Computed values

Formula, Symmetry, Case, Functional, Remark, Result, experiment
Mg2LaTaO6, No. 148, -, HSE06, doubtful, orientationally averaged effective hole mass (harmonic average) 1.429 m_e, -
K2ScInO4, No. 164, 1 + 1 superlattice, LDA (VWN), -, orientationally averaged effective hole mass (harmonic average) 1.179 m_e, -
CsCaCO3F, No. 187, -, LDA, doubtful, orientationally averaged effective hole mass (harmonic average) 1.611 m_e, -
wurtzite-kesterite Ag2ZnSiS4, -, at 3 GPa, r2SCAN, -, orientationally averaged effective hole mass (harmonic average) 0.848 m_e, -
ordered AgAl0.5Ga0.5S2, No. 82, -, PBEsol, -, orientationally averaged effective hole mass (harmonic average) 0.523 m_e; Hill shear modulus 21.49 GPa; E_Hill 58.75 GPa; C11 94.73 GPa; C12 65.71 GPa, -
ordered AlP0.75As0.25, No. 160, on the lattice of Ga4P3As, LDA, -, orientationally averaged effective hole mass (harmonic average) 0.341 m_e, -
ordered Hf0.25Zr0.75I2, No. 160, -, r²SCAN+D3(BJ), -, orientationally averaged effective hole mass (harmonic average) 0.539 m_e, -
orthorhombic iron disilicide, -, -2% biaxial strain in the (010) plane, mTASK, -, orientationally averaged effective hole mass (harmonic average) 0.289 m_e, unstrained FeSi2 (Cmce): hole mass = 0.9 m_e (multi-band fit to Udono's measured conductivity)
ZrSn4S10, No. 12, "two-dimensional (2D) nanosheet, 1 layer", r²SCAN+D3(BJ)-ATM, -, orientationally averaged effective hole mass (harmonic average) 0.387 m_e, -
La3LuO6, No. 8, -, PBEsol+D3(BJ), doubtful, orientationally averaged effective hole mass (harmonic average) 2.437 m_e, -
GaSiO3, No. 162, +2.25% shear strain between [1-100] and [0001], HLE17, -, orientationally averaged effective hole mass (harmonic average) 0.662 m_e, -
AgC6F5, Cmcm, +3.38% shear strain between [001] and [100], LDA, -, orientationally averaged effective hole mass (harmonic average) 1.051 m_e, -
ordered In0.8Al0.2As, No. 44, -, r2SCAN, -, orientationally averaged effective hole mass (harmonic average) 0.090 m_e, -
LiTaOsPb, No. 216, -, MS2, -, orientationally averaged effective hole mass (harmonic average) 0.480 m_e, -
Cs2NaAlI6, No. 164, -, PBEsol, -, orientationally averaged effective hole mass (harmonic average) 0.987 m_e, -
Rb2SrCd2O4, C2/m, -, r²SCAN+D3(BJ), doubtful, orientationally averaged effective hole mass (harmonic average) 1.728 m_e, -
PbSrInSbO6, No. 216, on the lattice of PbSrBiSbO6, r2SCAN, doubtful, orientationally averaged effective hole mass (harmonic average) 1.375 m_e, -
Pb3CdSeTe3, No. 8, +1% biaxial strain in the (001) plane, r2SCAN, -, orientationally averaged effective hole mass (harmonic average) 0.287 m_e; strain-induced change in total energy 1.513 meV per atom; half-trace of the in-plane stress tensor (compression negative) 0.783 GPa, -
SrPdBr6, No. 148, -, N12, -, orientationally averaged effective hole mass (harmonic average) 4.316 m_e, -
FeC4O4, No. 72, -, rev-vdW-DF2, -, orientationally averaged effective hole mass (harmonic average) 2.425 m_e, -
InHF2, No. 194, -, PBEsol, -, orientationally averaged effective hole mass (harmonic average) 2.227 m_e; Hill shear modulus 2.56 GPa; E_Hill 7.41 GPa; C11 26.57 GPa; C12 21.42 GPa, -
ordered Cd0.5Mg0.5Se0.5Te0.5, No. 31, on the lattice of HgMgSeTe, LMBJ, -, orientationally averaged effective hole mass (harmonic average) 0.593 m_e, -
ordered PbCdS1.5Te0.5, No. 8, -, SCAN, -, orientationally averaged effective hole mass (harmonic average) 0.423 m_e, -
Ca4AsS2Cl, I4/mmm, -, r2SCAN, -, orientationally averaged effective hole mass (harmonic average) 0.563 m_e, -